According to DFT-r2SCAN, the (010) surface of SrLaCuTiO6 in P2/c has a surface formation energy of 1.2 J/m². According to DFT-r2SCAN, YAuSn in P63mc has an electron-phonon interaction constant λ_el-ph of 0.11, a relative contribution of the three lowest phonon branches to λ of 28 %, a superconducting transition temperature of 0.00 K, a superconducting critical temperature T_c (anisotropic calculation) of 0.00 K, an electronic heat capacity coefficient renormalised by electron-phonon coupling of 1.0 mJ/(K² mol of formula units) and a Fermi-level density of states g(E_F) summed over spin of 0.13 per eV per atom. According to r²SCAN+DMFT at 600 K with a fixed double counting, Co2Pd3Zn4 in I4/mmm (double counting: fixed, bands: r2scan, kelvin: 600) has a magnetic-ion share of the DMFT DOS at the gap edge where that share is smaller (0 if gapless or if a wide band sets the gap) of 0.00 %. At the DFT-r2SCAN level, CePtZn in Pnma shows a J_s of 0.19 T and a spin polarization at E_F of 50 %. When Ta2Co (I4/mcm) is measured, a = 6.116, c = 4.969 Å (diffraction). At the DFT-r2SCAN level, Ta2Co in I4/mcm shows an a-axis length of 6.080 Å, a lattice parameter c of 4.965 Å, a mass density of 15.23 g/cm3 and an average nearest-neighbor distance of 2.559 Å. At the DFT-r2SCAN level, Bi6Ti3TeO18 in P1 shows an average volume of bismuth atoms by Bader partitioning of 17.8 Å3, an average volume of titanium atoms by Bader partitioning of 7.2 Å3, an average volume of tellurium atoms by Bader partitioning of 8.4 Å3 and an average volume of oxygen atoms by Bader partitioning of 12.8 Å3. At the DFT-HSE06 level, CoRu2Ni2 in I4mm (remark: doubtful) shows a magnetic moment per atom of 1.4 μB per atom. At the r²SCAN+U level, DyNi(SO4)(OH)3 in Pnma shows a magnetic ordering temperature in the mean-field approximation with 4f moments omitted of 28 K and a θ_CW without 4f moments of -27 K. According to DFT-r2SCAN, Ni2IrSn in P4/mmm has a width of the photon-energy range with hyperbolic dispersion of 0.00 eV and an avg. Im ε_inter for λ from 800 to 2500 nm of 44. At the HSE06, with r²SCAN's spin-orbit correction level, In2Al3BiSb4 in R3m (wavelength: 980, thickness: 1000, diameter: 20, bias: 1, gap: HSE06, bands: hse06, electron mobility: 3200, hole mobility: 50) (remark: with an input set by hand) shows a calculated band gap energy E_g of the photodiode material of 0.71 eV. At the DFT-r2SCAN level, Rh2FeSi in Cmcm shows a principal EFG component V_zz at the Rh site of -1.81 ×10²¹ V/m², a (V_xx − V_yy)/V_zz at the Rh site of 0.97, a principal EFG component V_zz at the Fe site of 4.01 ×10²¹ V/m², a (V_xx − V_yy)/V_zz at the Fe site of 0.55, a principal EFG component V_zz at the Si site of -3.99 ×10²¹ V/m² and a (V_xx − V_yy)/V_zz at the Si site of 0.84. At the DFT-r2SCAN level, Ta6VRu5 in Cmmm shows a rigidity modulus of 84.2 GPa, an E of 228 GPa, a Poisson's ratio of 0.35, a mass density of 14.6 g/cm3, a B of 260 GPa and a universal anisotropy factor A_U of 0.26. According to SevenNet-0 (machine-learned potential), TiMo2 in Cmcm has a lowest zone-center optical phonon frequency (negative if imaginary) of 93.47 1/cm. According to HSE06+SOC, holes in MgAs2 in I4122 has a Seebeck coefficient at room temperature and a carrier concentration of 1e+18 cm⁻³ of 378 μV/K, a Seebeck coefficient at room temperature and a carrier concentration of 1e+19 cm⁻³ of 192 μV/K, a Seebeck coefficient at room temperature and a carrier concentration of 1e+20 cm⁻³ of 65 μV/K and a Seebeck coefficient at room temperature and a carrier concentration of 1e+21 cm⁻³ of 56 μV/K. According to DFT-HSE06, Y2PoS2 in P-3m1 has a calculated lowest direct bandgap of 2.77 eV, a calculated electronic band gap E_g with SOC included of 1.43 eV and a calculated minimum direct band gap with spin-orbit coupling of 2.05 eV. At the r²SCAN+U level, Sr4NiRe2O12 in R-3m shows a calculated VBM–CBM gap of 2.3 eV. According to DFT-r2SCAN, CoTi2Te4 in C2/m has an abs(m_spin) on Co (SOC) of 1.65 μ_B, an abs(m_spin) on Ti (SOC) of 0.67 μ_B and a total spin mag. moment incl. SO coupling of 3.03 μB per formula unit. According to DFT-r2SCAN, MgZrAuIn in Pmmm has an imaginary part of the interband dielectric function at 3 eV of 13 and an imaginary part of the interband dielectric function at 5 eV of 11. Experimentally, PbSe (Fm-3m) has a C44 of 15.9 GPa (rock salt, 298 K). At the BEEF-vdW level, rock-salt lead(II) selenide shows a c33 of 108 GPa, a c44 of 16.7 GPa and a c66 of 16.7 GPa. At the DFT-r2SCAN level, the (011) surface of Cu2V6O15 in P-1 (ending in 2 O over 2 Cu) shows a local moment on the vanadium atoms nearest the surface of 0.08 μ_B. At the DFT-PBEsol level, Mn4Ru8SbAs3 in Pm-3m (-1.5% [001] uniaxial strain) shows a magnetic moment per atom of 1.0 μB per atom. At the r²SCAN+rVV10 level, a dilute Ru solute in In4Sb3As in P-43m (remark: it replaces In) shows a dissolution enthalpy under solute-saturated conditions of 2.37 eV, a volume change ΔV of -19.6 Å³ per solute atom and a solute magnetic moment of 0.3 μ_B. According to r²SCAN+rVV10, ZnAmCl4 in I41/a has an electron band mass of 0.39 mₑ. At the DFT-r2SCAN level, ScCoPtAl in F-43m shows a cell volume per atom of 15 A^3/atom. According to DFT-r2SCAN, TbRh4B4 in P42/nmc has a N_5d(E_F) of Tb in states/(eV·Tb atom) of 0.58, a N_4d(E_F) of Rh in states/(eV·Rh atom) of 0.56 and a N_2p(E_F) of B in states/(eV·B atom) of 0.27. In experiments on GeTe (Fm-3m) at ambient pressure, the volume is 27.27 Å³/atom (diffraction). At the DFT-r2SCAN level, cubic GeTe in Fm-3m (at 4 GPa) shows a cell volume per atom of 25 A^3/atom. According to r²SCAN+SOC, electrons in NaInW2O8 in P2/c (remark: The electrons are so heavy that they may hop rather than move in bands, which the calculation assumes) has a Seebeck coefficient at 900 K and a carrier concentration of 1e+18 cm⁻³ of -827 μV/K, a Seebeck coefficient at 900 K and a carrier concentration of 1e+19 cm⁻³ of -629 μV/K, a Seebeck coefficient at 900 K and a carrier concentration of 1e+20 cm⁻³ of -430 μV/K and a Seebeck coefficient at 900 K and a carrier concentration of 1e+21 cm⁻³ of -228 μV/K. At the r²SCAN+U level, NiCoF4 in Cmmm shows a calculated slope of the minimum direct gap vs. ln(V/V_0) of 0.82 eV, a logarithmic volume derivative of the magnetic moment of 0.06 and a B of 119 GPa. At the r²SCAN+rVV10 level, fluorite-type NiSi2(110)/monoclinic Al2O3(100) (remark: this method failed a lab check: work of separation) shows an ideal work of separation of 0.38 J/m². At the DFT-r2SCAN level, ScMg5Pt6 in Cmmm shows an imaginary part of the interband dielectric function at 0.5 eV of 42, an imaginary part of the interband dielectric function at 0.75 eV of 51, an imaginary part of the interband dielectric function at 1 eV of 35, an imaginary part of the interband dielectric function at 1.25 eV of 28, an imaginary part of the interband dielectric function at 1.5 eV of 25 and an imaginary part of the interband dielectric function at 2 eV of 17. At the DFT-r2SCAN level, Ti4MoFe3 in P4/mmm shows a magnetic moment per atom of 0.0 μB per atom. At the HSE06+D3 level, Cs4Zn3As2S2 in Cccm shows a formation energy of -0.9 eV/atom.